First-principles data

BaYScO₄ (Pnma)
functional: r2SCAN
average volume per atom: 14.6 Å^3/atom

Hf₂Mn₂Ga (P4/mbm)
functional: r2SCAN
average volume per atom: 17.2 Å^3/atom

CoPt3O6 (Cmmm), at 2 GPa
functional: r2SCAN
remark: not the ground state
average volume per atom: 11.0 Å^3/atom

Au₂HgPbTe₄ (I-42m)
functional: MACE-MPA-0 (machine-learned potential)
average volume per atom: 35.8 Å^3/atom

Pt5AuZn6 (Cmmm)
functional: r2SCAN
average volume per atom: 14.4 Å^3/atom

Ca₃AgAu₂ (P4/mmm)
functional: r2SCAN
average volume per atom: 23.9 Å^3/atom

Pd₂Se₃ (P2₁/m), without spin polarization
functional: r2SCAN+rVV10
average volume per atom: 23.7 Å^3/atom

Hf₄AuC₂S (P-6m2)
functional: BEEF-vdW
average volume per atom: 15.8 Å^3/atom

CaGe4O9 (C2), +0.5% biaxial strain in the (010) plane
functional: MACE-MPA-0 (machine-learned potential)
average volume per atom: 12.7 Å^3/atom

PbSnS₃ (P4/mbm)
functional: rSCAN
average volume per atom: 23.7 Å^3/atom

gahnite (ZnAl₂O₄), ε_[110] = +0.5%, uniaxial
functional: rigid-ion Morse (force field)
average volume per atom: 9.3 Å^3/atom
experiment: unstrained ZnAl2O4 (Fd-3m): volume = 9.46 Å³/atom (diffraction)

Cr3Mn3Ni16Si7 (R3m)
functional: r2SCAN
average volume per atom: 11.6 Å^3/atom

La₄NiPt₃ (Pmm2)
functional: r2SCAN
average volume per atom: 24.8 Å^3/atom

Mg4Sn5 (I4/mmm)
functional: r2SCAN
average volume per atom: 24.2 Å^3/atom

MgCdZnO3 (P3m1)
functional: r2SCAN
average volume per atom: 10.7 Å^3/atom

C₁₄H₁₈MgO (C2/c)
functional: r2SCAN+rVV10
average volume per atom: 8.4 Å^3/atom
experiment: volume = 9.29 Å³/atom (193 K, diffraction)

NaLi₂AgSr₂S₄ (Cm)
functional: PET-OMat-S (machine-learned potential)
average volume per atom: 22.4 Å^3/atom

TiV₅C₄ (P4/m)
functional: GFN1-xTB (tight binding)
average volume per atom: 9.3 Å^3/atom

Sr₂Zn₃AlGe₄ (P-4m2)
functional: r2SCAN
average volume per atom: 20.6 Å^3/atom

Mg₃Zn₁₂SiTe₁₆ (I-4m2)
functional: r2SCAN
average volume per atom: 30.0 Å^3/atom

HfMg₅ (Cmmm)
functional: PBEsol
average volume per atom: 21.7 Å^3/atom

BaTcO₃ (Pm-3m)
functional: r2SCAN
average volume per atom: 13.1 Å^3/atom

InN (F-43m)
functional: PET-MAD-S 1.6+D3(BJ) (machine-learned potential)
average volume per atom: 15.4 Å^3/atom
experiment: InN (P63mc): volume = 15.39 Å³/atom (diffraction)

Rb3MoH7 (Fmm2)
functional: r2SCAN
average volume per atom: 16.8 Å^3/atom